Calculated properties

YTh2SiN5 in No. 130 by DFT (r2SCAN) → mass per unit volume 8.41 g/cm³, decomposition energy (negative if stable) 31 meV/atom, cohesive energy of the solid 6.67 eV per atom
NaAuS in P42/ncm by r2SCAN+rVV10 → mass per unit volume 6.19 g/cm³, decomposition energy (negative if stable) 30 meV/atom, cohesive energy of the solid 3.39 eV per atom
CsCrH3 in No. 140 by r2SCAN+rVV10 → mass per unit volume 3.92 g/cm³, decomposition energy (negative if stable) 141 meV/atom, cohesive energy of the solid 2.38 eV per atom
Ni3Hg2S2 in No. 199 by DFT (r2SCAN) → mass per unit volume 9.17 g/cm³, cohesive energy of the solid 3.17 eV per atom, density of states at the Fermi level 0.399 per eV per atom
Pb3Ta2Sb2O13 in No. 8 by DFT (r2SCAN) → mass per unit volume 8.15 g/cm³, cohesive energy of the solid 5.41 eV per atom
ThIrP in No. 109 by DFT (r2SCAN) → mass per unit volume 12.57 g/cm³, cohesive energy of the solid 6.89 eV per atom, density of states at the Fermi level 0.53 per eV per atom
pyrite-type manganese diselenide by DFT (r2SCAN) → mass per unit volume 5.38 g/cm³, cohesive energy of the solid 3.39 eV per atom
TiAl2 in No. 63 by DFT-PBEsol → mass per unit volume 3.562 g/cm³, average nearest-neighbor distance ⟨dNN⟩ 2.722 Å, lattice constant a 3.936 Å, length of lattice vector b 12.84 Å, c-axis length 3.758 Å, mean first-shell distance at the Al site 2.809 Å; vs observed: TiAl2 (I41/amd): density = 3.512 g/cm³ (X-ray density)
La3Sn in No. 221 by DFT (r2SCAN) → mass per unit volume 6.91 g/cm³, cohesive energy of the solid 4.32 eV per atom, density of states at the Fermi level 1.24 per eV per atom
MoOsIr in No. 11 by DFT (r2SCAN) → mass per unit volume 18.28 g/cm³, decomposition energy (negative if stable) -14 meV/atom, cohesive energy of the solid 7.20 eV per atom, density of states at the Fermi level 0.62 per eV per atom
Ti2Ru4ZnAl in P4/mmm by DFT (r2SCAN) → mass per unit volume 8.87 g/cm³, cohesive energy of the solid 5.55 eV per atom, density of states at the Fermi level 1.07 per eV per atom
BaFeON in No. 4 by DFT-PBE → mass per unit volume 5.06 g/cm³, decomposition energy (negative if stable) 170 meV/atom, cohesive energy of the solid 4.95 eV per atom
MnGeTe2 in No. 166 by r2SCAN+rVV10 → mass per unit volume 6.27 g/cm³, cohesive energy of the solid 3.39 eV per atom
CaScFeH6 in No. 216 by DFT (r2SCAN) → mass per unit volume 3.22 g/cm³, decomposition energy (negative if stable) 75 meV/atom, cohesive energy of the solid 3.25 eV per atom, density of states at the Fermi level 0.33 per eV per atom
CsBa2I5 in Cmcm by DFT-PBE → mass per unit volume 3.27 g/cm³, decomposition energy (negative if stable) 31 meV/atom, cohesive energy of the solid 3.11 eV per atom; vs observed: CsBa2I5 (P21/c): density = 4.8 g/cm³
Mn4FeRu in No. 65 by DFT (r2SCAN) → mass per unit volume 7.76 g/cm³, decomposition energy (negative if stable) 58 meV/atom, cohesive energy of the solid 4.02 eV per atom, density of states at the Fermi level 0.49 per eV per atom
MgBCH in P2/c by DFT (r2SCAN) → mass per unit volume 2.09 g/cm³, decomposition energy (negative if stable) 18 meV/atom, cohesive energy of the solid 4.69 eV per atom
Cs2TeSe2 in No. 36 by r2SCAN+rVV10 → mass per unit volume 4.76 g/cm³, cohesive energy of the solid 2.93 eV per atom
Z phase (CrNbN) by DFT-PBE → mass per unit volume 7.83 g/cm³, decomposition energy (negative if stable) -6 meV/atom, cohesive energy of the solid 6.22 eV per atom, density of states at the Fermi level 0.39 per eV per atom
NiAlBO4 in No. 74 by r2SCAN+U → mass per unit volume 4.85 g/cm³
Li6Pt2Sn in No. 166 by DFT (r2SCAN) → mass per unit volume 6.93 g/cm³, decomposition energy (negative if stable) 9 meV/atom, cohesive energy of the solid 3.21 eV per atom, density of states at the Fermi level 0.19 per eV per atom
Gd2CBr in P63/mmc by DFT (r2SCAN) → mass per unit volume 7.82 g/cm³, decomposition energy (negative if stable) -48 meV/atom, cohesive energy of the solid 5.37 eV per atom, density of states at the Fermi level 0.25 per eV per atom
V2O3 in Pbcn by r2SCAN+U → mass per unit volume 5.06 g/cm³, decomposition energy (negative if stable) 45 meV/atom; vs observed: V2O3 (R-3c): density = 4.87 g/cm³ (293 K)
MnRh2Si2 in Pnma by DFT (r2SCAN) → mass per unit volume 7.44 g/cm³, decomposition energy (negative if stable) 263 meV/atom, cohesive energy of the solid 5.20 eV per atom, density of states at the Fermi level 0.45 per eV per atom
Li3SbS4 in P-421c by DFT (r2SCAN) → mass per unit volume 2.74 g/cm³, decomposition energy (negative if stable) 142 meV/atom, cohesive energy of the solid 3.24 eV per atom
HfCl2F2 in No. 13 by rev-vdW-DF2 → mass per unit volume 4.13 g/cm³, decomposition energy (negative if stable) 70 meV/atom
Cs4K2Pd3C6 in No. 157 by DFT (r2SCAN) → mass per unit volume 3.99 g/cm³, decomposition energy (negative if stable) 16 meV/atom, cohesive energy of the solid 4.20 eV per atom
cobalt(III) oxyhydroxide in No. 160 by r2SCAN+rVV10 → mass per unit volume 5.02 g/cm³, cohesive energy of the solid 4.55 eV per atom; vs observed: CoO(OH) (R-3m): density = 4.6 g/cm³
Sc2Ir2B8H in No. 6, ISPIN = 1 by DFT (r2SCAN) → mass per unit volume 7.94 g/cm³, cohesive energy of the solid 6.16 eV per atom, density of states at the Fermi level 0.155 per eV per atom
zircon-type scandium orthophosphate by DFT-PBEsol → mass per unit volume 3.703 g/cm³, average nearest-neighbor distance ⟨dNN⟩ 1.646 Å, lattice constant a 6.585 Å, c-axis length 5.787 Å, mean bond length between the Sc site and its 8 nearest neighbours 2.201 Å; vs observed: density = 3.71 g/cm³ (pretulite, calculated from X-ray cell), a = 6.573, c = 5.792 Å (powder X-ray diffraction)
RbCd2 in Fd-3m by DFT (r2SCAN) → mass per unit volume 5.35 g/cm³, cohesive energy of the solid 0.99 eV per atom, density of states at the Fermi level 0.61 per eV per atom
YIrP in No. 62 by DFT (r2SCAN) → mass per unit volume 10.14 g/cm³, decomposition energy (negative if stable) 133 meV/atom, cohesive energy of the solid 6.10 eV per atom, density of states at the Fermi level 0.44 per eV per atom